Simulation summary

## rock-salt strontium monoxide (space group Fm3̄m, #225)
GGA-PBEsol results
V/N: 16.8 A^3/atom
experimental value: volume = 17.18 Å³/atom (diffraction)

## caesium silver bismuth chloride double perovskite
SCAN results
m_e*: 0.38 m_0

## KLiZnS₂ (space group I4̄m2, #119)
r²SCAN results
ρ_calc: 2.84 g cm⁻³
formation energy ΔE_cp relative to the most competing phases: -30 meV per atom
E_coh per atom: 3.28 eV per atom

## kalsilite KAlSiO₄ (space group P31c, #159)
HSE results
theoretical smallest direct band-gap energy E_g,dir: 6.30 eV
ρ_calc: 2.58 g cm⁻³
formation energy ΔE_cp relative to the most competing phases: -47 meV per atom
experimental value: KAlSiO4 (kalsilite, P63): density = 2.618 g/cm³ (298 K, X-ray diffraction)

## Sr₂MnInO₅ (space group Ima2, #46)
r2SCAN+U results
heat of formation: -2.52 eV per atom

## AlB2-type magnesium diboride, ε_[0001] = -1.6%, uniaxial
GGA-PBEsol results
unit cell dimension a: 3.068 Å
c lattice constant: 3.436 Å
ρ_calc: 2.722 g cm⁻³
average nearest-neighbor distance: 2.004 Å
shortest Mg–X distance (X in the first shell): 2.468 Å
longest Mg bond length in the first coordination shell: 2.468 Å
experimental value: unstrained MgB2 (AlB2 type, P6/mmm): a = 3.083, c = 3.521 Å; unstrained MgB2 (P6/mmm): density = 2.57 g/cm³

## NaPt (space group P6₃/mmc, #194)
HSE results
theoretical energy band gap: 0.00 eV

## Al₂Ti (space group Immm, #71)
GGA-PBEsol results
lowest Γ-point phonon frequency excluding acoustic modes (imaginary reported as negative): 221.0 cm-1